DFT results

When ZrP2 (Pnma) is measured, the volume is 16.69 Å³/atom (diffraction). When ZrP2 in P4/nmm is calculated with r2SCAN meta-GGA, the volume per atom is 16.9 Å3/atom.
We ran r²SCAN+rVV10 on Pd2PtTe6 in C2/m, #12 and found that its volume per atom is 26.7 Å3/atom.
We ran DFT (PBEsol) on Ti3P4 (titanium(IV) phosphide) in Pnma, #62 and found that its volume per atom is 15.7 Å3/atom.
When SrCaSc4O8 in F-43m (+1.5% biaxial strain in the (110) plane) is calculated with r2SCAN meta-GGA, the volume per atom is 14.0 Å3/atom.
We ran r2SCAN meta-GGA on RbAcTa2O7 in P4/mmm, #123 and found that its volume per atom is 15.7 Å3/atom.
We ran r2SCAN meta-GGA on Ba4Au5Ge3 in Cm and found that its volume per atom is 27.4 Å3/atom.
When YZrAsS5 in P6_3mc, #186 is calculated with r²SCAN+rVV10, the volume per atom is 22.9 Å3/atom.
As measured, unstrained Si (Ia-3) has a volume of 18.26 Å³/atom (diffraction). When silicon-III (-0.8% equibiaxial strain in (001)) is calculated with WC, the volume per atom is 17.9 Å3/atom.
In the lab, KNbS2 (P63/mmc) shows a volume of 19.65 Å³/atom (diffraction). We ran r2SCAN meta-GGA on KNbS2 in P6_3/mmc, #194 and found that its volume per atom is 20.2 Å3/atom.
When Zr2WNi in P4/mmm is calculated with DFT (PBEsol), the volume per atom is 17.1 Å3/atom.
When AgZn2In2 in C2/c is calculated with r2SCAN meta-GGA, the volume per atom is 20.2 Å3/atom.
We ran r²SCAN+D3(BJ)-ATM on LiYCl4 in C2/m and found that its volume per atom is 25.1 Å3/atom.